DFT results

r2SCAN gives tetragonal LaAgAl6 (space group P4/mmm, #123) a volume of 20 Å3/atom. r2SCAN predicts that tetragonal Zr4Cu3As8 (space group P-4m2, #115) has a lightness (L*) of 78, a CIELAB a* of 0.00, a b* of 6 and a CIE 1976 a,b chroma of 6. r2SCAN predicts that Hf3ZnN (space group Cmcm) has an elastic tensor component C44 of 98.0 GPa, an elastic tensor component C55 of 108 GPa and an elastic tensor component C66 of 131 GPa. r2SCAN+rVV10 gives tetragonal MgCuGe (space group P4/nmm, #129) a magnetization M of 0.0 μ_B/atom. Experiment gives Ti2Ni (Fd-3m) a volume of 15.11 Å³/atom (diffraction). PBEsol gives Ti2Ni (space group I4/mcm) a volume of 14 Å3/atom. In experiments on Y2CdS4 (Fd-3m), the density is 3.94 g/cm³ (spinel, calculated from X-ray cell). r2SCAN gives Y2CdS4 thiospinel a crystal density of 3.91 g cm⁻³, a signed distance to the hull of all other phases (positive above) of -2 meV/atom and a cohesive energy per atom of 4.97 eV atom⁻¹. r2SCAN predicts that tetragonal K2HgGeSe4 (space group I-42m, #121) (remark: doubtful) has a harmonic mean of the directional hole effective masses of 1.123 m0. r2SCAN gives tetragonal LaMgNiSi2 (space group I-4m2, #119) a closest Si–Si contact distance of 2.42 angstrom, a shortest Mg–Si distance of 2.53 angstrom, a shortest Ni–Si distance of 2.53 angstrom and a shortest La–Si distance of 3.19 angstrom. r2SCAN gives tetragonal Cu2PtGa (space group P4/mmm, #123) a plasma frequency ωp of 7.00 eV, an rms band velocity at the Fermi level of 7.65 ×10⁵ m/s, a resistivity–mean free path product (ρλ) of 8.54 ×10⁻¹⁶ Ω m², a minimum plasma energy ħω_p of 5.78 eV, a largest intraband plasma frequency of 7.54 eV and a ρ × λ (best axis) of 8.06 ×10⁻¹⁶ Ω m². r2SCAN gives scheelite LuNbO4 a me* of 3.10 m0. r2SCAN gives SnP2 (space group Cmmm) a Sn 5s orbital occupancy per atom of 1.6, a centre of gravity of the occupied Sn 5s states with respect to the Fermi energy of -6.86 eV, a Sn 5p orbital occupancy per atom of 2.2, a centre of gravity of the occupied Sn 5p states with respect to the Fermi energy of -3.63 eV, a P 3p orbital occupancy per atom of 3.4 and a centre of gravity of the occupied P 3p states with respect to the Fermi energy of -4.58 eV. r2SCAN+rVV10 predicts that triclinic (C6H12N10)Cl2 (space group P-1, #2) has an EFG Vzz (Cl) of -2.19 ×10²¹ V/m², an electric field gradient asymmetry η at the chlorine nucleus of 0.90, a magnitude of e²qQ/h at the Cl site of 4.32 MHz and a highest pure quadrupole resonance frequency of chlorine of 2.44 MHz. r2SCAN predicts that cubic CsAuBr3 (space group Pm-3m, #221) has an optical transmission window width above the lowest-energy plasmon of 0.00 eV, a hyperbolic bandwidth of 0.00 eV, a metric chroma (C*) of 6, a CIELAB lightness of 41, an a* of 1 and a b* value of -6. r2SCAN+rVV10 gives a K2SO4(010) [Pnma]/GeTe(11-20) [R3m] stack a separation work of 0.367 J/m^2, a shortest nearest-neighbour distance across the interface of 2.22 angstrom and an interface dipole barrier of -1.24 eV. Meep, on r2SCAN predicts that tetragonal FeCo5Ga2 (space group P4/mmm, #123) has a wire-grid polarisation extinction ratio for 365 nm light of 22.5 dB and a 365 nm transmittance as a wire-grid polarizer of 65 %. r2SCAN gives monoclinic Ag2PtO4 (space group C2/m, #12) a plasma frequency ωp of 1.01 eV, an rms band velocity at the Fermi level of 1.90 ×10⁵ m/s, a resistivity–mean free path product (ρλ) of 99.7 ×10⁻¹⁶ Ω m², a minimum plasma energy ħω_p of 0.68 eV, a largest intraband plasma frequency of 1.21 eV and a ρ × λ (best axis) of 77.5 ×10⁻¹⁶ Ω m².